Zr3HfC4 (No. 221) was studied in DFT (r2SCAN), where its unscreened plasma energy of free electrons equals 3.14 eV, its lowest plasmon equals 16.11 eV, its sunlight absorbed by an opaque piece equals 52 %, its daylight through a 10 nm film equals 32 % and its mean interband ε2 from 800 to 2500 nm equals 25.
LaVSn3 (P63/mmc) was studied in DFT (r2SCAN), where its formation energy equals -0.47 eV/atom.
ZnSr3Ge3Si2 (No. 189) was studied in HISS, where its density of states within about 0.2 eV of the Fermi level equals 0.258 states/eV per atom.
Within DFT (r2SCAN), Pb3ZrTi2O9 (Pmm2) is found to have an energy above hull of 23 meV/atom, a cohesive energy of 5.86 eV/atom, a density of 7.75 g/cm³ and a formation energy with spin-orbit coupling of -2.524 eV/atom.
Within DFT (r2SCAN), pseudowollastonite (calcium metasilicate) (No. 15) is found to have a gap slope with pressure of 34.5 meV/GPa, a calculated gap slope with log volume of -3.01 eV, a calculated least direct gap slope with log volume of -3.01 eV and a hydrostatic bulk modulus of 87.4 GPa. Measurements on CaSiO3 (cubic perovskite, Pm-3m) find a bulk modulus of 236 GPa (300 K, isothermal, third-order Birch-Murnaghan fit, P-V equation of state).
Ni3Th7 (No. 186) was studied in DFT (r2SCAN), where its electrons per atom (filled shells, Th 6d) equals 2.9, its band centre from the Fermi level (filled shells, Th 6d) equals -1.82 eV, its electrons per atom (filled shells, Th 5f) equals 0.5, its band centre from the Fermi level (filled shells, Th 5f) equals -1.31 eV, its electrons per atom (filled shells, Ni 3d) equals 8.7 and its band centre from the Fermi level (filled shells, Ni 3d) equals -2.48 eV.
perovskite sodium nickel fluoride was studied in r²SCAN+U and HSE06, where its highest polar longitudinal frequency equals 537 cm-1.
Within r²SCAN+U, LiCdMoF6 (P-31c) is found to have a hole mass (in the ab plane) of 8.3 m_e and a hole mass (along c) of 12 m_e.
Within PET-OMat-S (machine-learned potential), Zr2PSeS (No. 10) (remark: doubtful: it includes the strain energy of another functional's geometry) is found to have an energy of mixing from Zr2PS2 and Zr2PSe2 in the R-3m structure of 0.071 meV/atom.
Within rVV10, α-strontium metasilicate is found to have a volume of 15.2 Å³/atom. As measured, SrSiO3 (C2/c) has a volume of 14.92 Å³/atom (293 K, diffraction).
nitinol (No. 166) was studied in DFT (r2SCAN), where its density of states within about 0.2 eV of the Fermi level equals 0.983 states/eV per atom, its mean Fermi velocity equals 2.074 10⁵ m/s and its energy relative to the P4/nmm structure equals 209.8 meV/atom.
Within r²SCAN + spin-orbit coupling, negative charge carriers (e⁻) in InTi2C (No. 194) (remark: The undoped crystal's own electrons and holes change the coefficient by 10 μV/K or more up to 10²¹ per cm³ at 300 K, up to 10²¹ at 600 K and up to 10²¹ at 900 K, and the second set's often at heavier doping and lower temperature too. Those values, of which some even have their sign reversed, hang on the overlap, and on giving electrons and holes the same relaxation time. r2SCAN can close a real gap. HSE06 gives these bands no gap) is found to have a Seebeck coefficient at 600 K (doping 1e+18 per cm³) of 13 μV/K, a Seebeck coefficient at 600 K (doping 1e+19 per cm³) of 13 μV/K, a Seebeck coefficient at 600 K (doping 1e+20 per cm³) of 13 μV/K and a Seebeck coefficient at 600 K (doping 1e+21 per cm³) of 12 μV/K.
Within r²SCAN+rVV10 shifted to the HSE06 gap, C14H17NO6S (No. 2) is found to have a refractive index at long wavelengths of 1.74, an electronic permittivity of 3.04, a refractive index at 589 nm of 1.81, a birefringence at long wavelengths of 0.415, a birefringence at 589 nm of 0.533 and a Abbe number of 12.
Within GW (G0W0@r²SCAN), antifluorite potassium hexachlororhenate is found to have a calculated band gap of 3.43 eV.
non-crystalline Sb47Se53 was studied in r²SCAN+rVV10 (remark: a learned potential made the glass; this method failed its lab check; its conductivities tend to be low), where its Allen-Feldman thermal conductivity (100 K) equals 0.158 W/(m K), its Allen-Feldman thermal conductivity (150 K) equals 0.169 W/(m K), its Allen-Feldman thermal conductivity (200 K) equals 0.173 W/(m K), its Allen-Feldman thermal conductivity (250 K) equals 0.175 W/(m K), its Allen-Feldman thermal conductivity (400 K) equals 0.177 W/(m K) and its Allen-Feldman thermal conductivity (500 K) equals 0.178 W/(m K).
Within r²SCAN+U shifted to the HSE06 gap, W2AlFeO8 (No. 2) is found to have a refractive index at 589 nm (at 25° from c) of 1.97, a refractive index at 589 nm (at 7° from a) of 2.29 and a refractive index at 589 nm (at 26° from b) of 2.47.
Y6Sr7SeF30 (No. 148) was studied in DFT (r2SCAN), where its spontaneous polarisation equals 0.0 μC/cm².
Within DFT-PBEsol, LiLa2AuO2Te2 (P-4m2) (-0.75% biaxial strain in the (001) plane) is found to have an energy relative to the unstrained cell of 0.904 meV/atom and a mean in-plane stress, positive in tension of -0.932 GPa.
Within hybrid DFT (HSE06), AuAgRb4Sb2 (No. 12) is found to have a calculated least direct gap of 1.75 eV, a calculated band gap with spin-orbit coupling of 1.67 eV and a calculated least direct gap with spin-orbit coupling of 1.70 eV.
Within r²SCAN+rVV10, the (112) surface of SrIrIn2 (Cmcm) is found to have a surface energy of 1.07 J/m2.
F on O's site in NaGaO2 (Pna21) (site 4a at 0.04 0.59 0.36, in the growth that favours it most) was studied in r²SCAN with HSE06 band edges, where its formation energy with Fermi level in mid gap equals 0.07 eV.
Within r²SCAN-L, InCoHf2 (No. 123) (AFM stacking of FM (001) layers) is found to have a density of states within about 0.4 eV of the Fermi level of 0.768 states/eV per atom and a largest spin moment on one atom of 0.968 μB.
BaCuMnTe3 (Cmcm) was studied in r²SCAN+rVV10, where its field gradient Vzz (Ba) equals -1.15 ×10²¹ V/m², its field gradient's asymmetry (Ba) equals 0.88, its quadrupole coupling size (Ba) equals 6.54 MHz, its highest NQR line (Ba) equals 3.67 MHz, its field gradient Vzz (Cu) equals -0.40 ×10²¹ V/m² and its field gradient's asymmetry (Cu) equals 0.67.
the Al(001)–4H-type SiC(10−10) interface was studied in r²SCAN+rVV10 with HSE06 band edges, where its electron barrier equals 1.58 eV. In the lab, Al on SiC shows a Schottky barrier for electrons of 1.3 eV (300 K, n-type; average where reported values spread).